compound, space group, case, theory, remark, result, expt.
Na₃PuBr₇, "Cm, monoclinic", -, r2SCAN+rVV10 shifted to the HSE06 gap, -, calculated absorption onset energy minus bandgap 0.14 eV; direct absorption onset at α = 10 μm⁻¹ 3.88 eV; direct-transition absorption coefficient α(589 nm) 4.0 per μm; η_max of an ideal 0.5 μm thick solar cell (direct transitions only) 23.3 %, -
"C15 ScNi₂ (111)/4H-CdBr₂ (0001) [4H polytype] contact, coincidence cell 2", -, -, r2SCAN+rVV10 with HSE06 band edges, this method failed a lab check: a barrier's change between two metals on one substrate, ΦBn 0.114 eV; ΦBp 3.77 eV, -
Ca4Ce3PuN8, R-3m, -, DFT-r2SCAN, -, energy above the convex hull 1 meV per atom; cohesive energy Ec 5.36 eV/atom; D_calc 6.25 g cm⁻³; SOC-corrected formation energy -1.515 eV/atom, -
Cs₂KRuO₄, "I4̄, tetragonal", -, DFT-r2SCAN, -, density-of-states mass of conduction electrons 14 m0; effective density of states in the conduction band at 300 K 1.3e+21 cm^-3; energy separation to the next conduction band of the same spin 0.01 eV; effective mass of holes 14 m0; DOS effective mass m*_DOS (holes) 13 m0; NV (300 K) 1.2e+21 cm^-3, -
SrAu₃Al₂(001) surface, "Pnma, orthorhombic", terminated by Sr (out of SrAu) over Au (out of SrAu) and 2 Al, DFT-r2SCAN, -, tensile surface stress τ averaged over in-plane directions 0.3 N/m, -
YAlCO(112̄0) surface, "P6₃mc, hexagonal", terminated by YAlCO over YAlCO, DFT-r2SCAN, -, "surface relaxation Δz of the outer Al atoms (relative to the slab center, outward positive) -0.43 Å; surface relaxation Δz of the outer O atoms (relative to the slab center, outward positive) -0.03 Å; surface relaxation Δz of the outer Y atoms (relative to the slab center, outward positive) 0.00 Å; surface relaxation Δz of the outer C atoms (relative to the slab center, outward positive) -0.21 Å", -
BaSc₂Te₄, "Cmcm, orthorhombic", -, r2SCAN+rVV10 shifted to the HSE06 gap, -, calculated absorption onset energy minus bandgap 0.60 eV; direct absorption onset at α = 10 μm⁻¹ 2.18 eV; direct-transition absorption coefficient α(589 nm) 7.2 per μm; η_max of an ideal 0.5 μm thick solar cell (direct transitions only) 14.6 %, -
WPtNi₂, "I4̄m2, tetragonal", -, DFT (LDA), doubtful: it includes the strain energy of another functional's geometry, ΔEf -0.22 eV/atom, -
Rb3AuHCl, P21/m, -, r2SCAN+rVV10, -, Bader volume averaged over Rb sites 29.7 Å^3; Bader volume averaged over Au sites 51.2 Å^3; Bader volume averaged over H sites 21.9 Å^3; Bader volume averaged over Cl sites 40.0 Å^3, -
alpha-quartz SiO2, P3221, C on O's site next to interstitial Cu, DFT-HSE06, -, binding energy for Fermi energy at mid-gap (energy released on pairing) 1.77 eV; binding energy for neutral pair from neutral constituents (energy released on pairing) 4.34 eV, -
Zr₂VNi, "P4/mmm, tetragonal", -, DFT-r2SCAN, -, ρλ figure of merit along the worst transport axis 17.6 ×10⁻¹⁶ Ω m², -
BaAg₂SiTeS₂Se, "Cm, monoclinic", -, DFT-PBEsol, doubtful: the cell and its end members may not have kept one structure, mixing enthalpy with respect to Cm BaAg₂SiS₃Se and Cm BaAg₂SiTe₃Se 18.67 meV per atom, -
Mg₂HgTe₃, "P3m1, trigonal", -, HSE06 with spin-orbit coupling, -, "HSE06+SOC band gap 1.03 eV; E_inv (HSE06, negative for inverted bands) 1.03 eV", -
Hf₂ZrNiPt₂Al₃, "Amm2, orthorhombic", -, DFT-r2SCAN, -, main component Vzz of the EFG tensor at Zr 5.12 ×10²¹ V/m²; Zr quadrupolar asymmetry parameter ηQ 0.50, -
PbSb2O6-type SrSb₂O₆(0001) surface, -, terminated by half a plane of Sr over 3 O, DFT-r2SCAN, -, "surface relaxation Δz of the outer Sr atoms (relative to the slab center, outward positive) -0.47 Å", -
ZrSiS, "P4/nmm, tetragonal", -, DFT-r2SCAN, without LO-TO splitting, highest optical phonon frequency at Γ 345 cm^-1, "highest zone-centre phonon = 347 cm⁻¹ (tetragonal PbFCl-type, single crystal, 300 K, Raman spectroscopy)"
Ni₃Si₄, "R3̄m, rhombohedral", -, r2SCAN with the coupling to phonons, -, "Sommerfeld coefficient γ (r2SCAN, SOC-corrected where applicable) 7.07 mJ/(mol K²)", -
spinel Fe₂GeO₄, -, -, revPBE+D3, D3 may have made this false, spin magnetic moment of Fe 3.41 μB, "ordered moment = 4.05 μB (for Fe, the largest amplitude of a modulated moment, at 1.8 K, by neutron diffraction, on a powder)"
GdCoAl₅, "P4/mmm, tetragonal", -, DFT-r2SCAN, -, plasma energy 3.68 eV; root-mean-square Fermi velocity 6.05 ×10⁵ m/s; product of resistivity and mean free path 23.0 ×10⁻¹⁶ Ω m²; minimum plasma frequency 2.52 eV; maximum plasma energy ħω_p 4.15 eV; ρλ along the most favorable axis 18.3 ×10⁻¹⁶ Ω m², -
4H-ZnS, -, -, the RPA on the bulk modulus (on r2SCAN's orbitals), -, bulk modulus in the random-phase approximation 78.8 GPa, ZnS (phase not stated): bulk modulus = 77.1 GPa
LaAgPdAu, "Pmmm, orthorhombic", -, DFT-PBEsol, -, atomic volume 20.3 A^3/atom, -
HfIr₃Al₂, "P4/mmm, tetragonal", -, DFT-r2SCAN, -, compression modulus 243 GPa, -
ZrPtZn, Pnma, -, DFT-r2SCAN, -, main component Vzz of the EFG tensor at Zr 4.74 ×10²¹ V/m²; Zr quadrupolar asymmetry parameter ηQ 0.02; Zr NQCC (absolute value) 20.2 MHz; highest NQR transition frequency for Zr 6.05 MHz; main component Vzz of the EFG tensor at Zn 3.30 ×10²¹ V/m²; Zn quadrupolar asymmetry parameter ηQ 0.77, -
La2Ir3AuGa4, P-4m2, -, DFT-r2SCAN, -, real part of the dielectric constant at a wavelength of 633 nm -2.2; imaginary dielectric function ε2(633 nm) 16, -